Simulation summary

r²SCAN gives ScRuSn$_{2}$ intermetallic in Pnma a V/N of 20.8 Å3/atom.
Measurements on In (I4/mmm) find a volume of 26.14 Å³/atom (diffraction). GGA-PBEsol gives bct indium a V/N of 25.6 Å3/atom.
optB88-vdW gives HfMoN in P4/nmm a V/N of 13.3 Å3/atom.
MACE-MPA-0 (machine-learned potential) predicts that Dy$_{2}$Pd$_{3}$ZnSi$_{4}$ (dysprosium palladium zinc silicide) in P-4m2 has a V/N of 17.3 Å3/atom.
r²SCAN gives VCoAl intermetallic in Cmcm a V/N of 12.1 Å3/atom.
r2SCAN+rVV10 gives Sr$_{2}$Bi$_{2}$S$_{5}$ (strontium bismuth sulfide) in P-3m1 a V/N of 26.6 Å3/atom.
r²SCAN gives Si3C in C2/m (-0.75% biaxial strain in the (001) plane) a V/N of 14.8 Å3/atom.
As measured, C6H4BrNO3 (P21/c) at ambient pressure has a volume of 12.58 Å³/atom (293 K, diffraction). r2SCAN+rVV10 predicts that C$_{6}$H$_{4}$BrNO$_{3}$ in P2$_{1}$/c (1 GPa) has a V/N of 10.8 Å3/atom.
GGA-PBEsol gives RuCoNi$_{2}$Si$_{8}$ (ruthenium cobalt nickel silicide) in R-3m (-3% [1-100] uniaxial strain) a V/N of 13.1 Å3/atom.
Experiment gives Li2O (Fm-3m) a volume of 8.19 Å³/atom (diffraction). GGA-PBEsol predicts that alpha-lithium oxide has a V/N of 8.0 Å3/atom.
PET-OMat-S (machine-learned potential) predicts that LaNbGe in P4/nmm has a V/N of 24.0 Å3/atom.
PET-MAD-S 1.6 (machine-learned potential) predicts that TiPt$_{2}$Al intermetallic in P4/mmm (-2% (001) biaxial strain) has a V/N of 14.5 Å3/atom.
In the lab, AlOCl (Pmmn) shows a volume of 16.71 Å³/atom (diffraction). r2SCAN+rVV10 predicts that aluminium oxychloride in Pmmn has a V/N of 14.7 Å3/atom.
When NaAl5Ti2O12 (Pbam) is measured, the volume is 10.28 Å³/atom (diffraction). HSE06 predicts that NaAl$_{5}$Ti$_{2}$O$_{12}$ (sodium aluminum titanium oxide) in Pbam has a V/N of 10.1 Å3/atom.
r2SCAN+SOC predicts that ScHf$_{4}$Cu intermetallic in P4/mmm has a V/N of 21.0 Å3/atom.
GGA-PBEsol predicts that CaAg$_{2}$SnSe$_{4}$ (calcium silver tin selenide) in I-42m has a V/N of 28.4 Å3/atom.